Simulation summary

Formula & Space group & System & Functional & Remark & Result & experiment \\
\hline
Ba2NbO6Y & Fm-3m, No. 225 & - & r2SCAN & - & calculated least direct gap 3.53 eV & band gap 3.8 eV (powder, diffuse reflectance) \\
Am6CrS14Si2 & P3, No. 143 & - & HSE06 & - & calculated least direct gap 0.14 eV & - \\
HfO3Tl2 & Cmc21, No. 36 & - & HSE06 & - & calculated least direct gap 3.27 eV; calculated band gap with spin-orbit coupling 2.73 eV & - \\
Ca2O5Te & P21/c, No. 14 & - & HSE06 & - & calculated least direct gap 4.57 eV; calculated band gap with spin-orbit coupling 4.53 eV; calculated least direct gap with spin-orbit coupling 4.57 eV & - \\
Li4O6PbTi & C2, No. 5 & - & HSE06 & - & calculated least direct gap 3.93 eV; calculated band gap with spin-orbit coupling 3.74 eV; calculated least direct gap with spin-orbit coupling 3.94 eV & - \\
AlGaS3 & Pnma, No. 62 & - & r2SCAN & - & calculated least direct gap 3.23 eV & - \\
C11H17NO3S & P-1, No. 2 & - & r2SCAN+rVV10 & - & calculated least direct gap 4.23 eV & - \\
CsVN2 & Immm & - & HSE06 & - & calculated least direct gap 1.73 eV & - \\
LiYAlVN4 & I-4 & - & HSE06 & - & calculated least direct gap 3.62 eV; calculated band gap with spin-orbit coupling 3.43 eV & - \\
NbO9Te3 & Cc, No. 9 & - & HSE06 & - & calculated least direct gap 1.43 eV; calculated band gap with spin-orbit coupling 1.43 eV & - \\
alpha-CuO6V2 & - & - & r2SCAN+U+rVV10 & - & calculated least direct gap 2.01 eV & - \\
CuP2S6 & C2/c, No. 15 & - & HSE06 & - & calculated least direct gap 0.33 eV & - \\
B2F8Mg & C2/c, No. 15 & - & r2SCAN+rVV10 & - & calculated least direct gap 9.11 eV & - \\
Cl2FMnRb & P4/mmm, No. 123 & - & r2SCAN+U & - & calculated least direct gap 4.83 eV & - \\
α-N5P3 & C2/c, No. 15 & - & HSE06 & - & calculated least direct gap 5.33 eV; calculated band gap with spin-orbit coupling 5.06 eV & N5P3 (amorphous): optical gap 5.1 eV (film, approximate value) \\
BF5Sn & Cc, No. 9 & - & HSE06 & - & calculated least direct gap 6.09 eV; calculated band gap with spin-orbit coupling 5.80 eV; calculated least direct gap with spin-orbit coupling 6.04 eV & - \\
F6NO2Rh & P2/m, No. 10 & - & r2SCAN+rVV10 & - & calculated least direct gap 0.35 eV & - \\
CdCl6ErTl & P-31c, No. 163 & - & HSE06 & 4f levels left out & calculated least direct gap 4.70 eV; calculated band gap with spin-orbit coupling 4.65 eV; calculated least direct gap with spin-orbit coupling 4.65 eV & - \\
Ruddlesden-Popper Ba2O4Zr & I4/mmm, No. 139 & - & HSE06 & - & calculated least direct gap 4.79 eV; calculated band gap with spin-orbit coupling 4.60 eV & - \\
Ra2MgReO6 & Fm-3m & - & HSE06 & - & calculated least direct gap 1.25 eV & - \\
FNdTe & P4/nmm, No. 129 & - & HSE06 & 4f levels left out & calculated least direct gap 1.02 eV; calculated band gap with spin-orbit coupling 0.71 eV & - \\
Br6Cl2MgNa6 & Fm-3m, No. 225 & - & HSE06 & - & calculated least direct gap 5.78 eV; calculated band gap with spin-orbit coupling 5.61 eV; calculated least direct gap with spin-orbit coupling 5.61 eV & - \\
Na2O9Ti4 & C2/m, No. 12 & - & r2SCAN & - & calculated least direct gap 3.58 eV & - \\
KNpSe3Zn & Cmcm, No. 63 & - & HSE06 & - & calculated least direct gap 1.67 eV & - \\
AsSbSe3 & P21/m, No. 11 & - & HSE06 & - & calculated least direct gap 0.78 eV; calculated band gap with spin-orbit coupling 0.54 eV; calculated least direct gap with spin-orbit coupling 0.76 eV & - \\
iodopyromorphite (IO12P3Pb5) & - & - & r2SCAN & - & calculated least direct gap 2.65 eV; calculated band gap with spin-orbit coupling 2.16 eV & - \\
O3PbRb2 & Cmc21, No. 36 & - & r2SCAN & - & calculated least direct gap 1.89 eV; calculated band gap with spin-orbit coupling 1.90 eV & - \\
O4PuYb & R-3m, No. 166 & - & HSE06 & - & calculated least direct gap 2.96 eV & - \\
RbCuThS3 & Cmcm & - & r2SCAN+rVV10 & - & calculated least direct gap 2.25 eV; calculated band gap with spin-orbit coupling 2.21 eV & - \\
BaIn2La2Se7 & Pbam, No. 55 & on the r2SCAN+rVV10 structure & r2SCAN with spin-orbit coupling & - & calculated least direct gap 1.13 eV & - \\
F2MnO8P2V & P-1, No. 2 & - & HSE06 & - & calculated least direct gap 2.53 eV & - \\
AgCu3F9 & P21, No. 4 & - & r2SCAN+U & - & calculated least direct gap 0.69 eV & - \\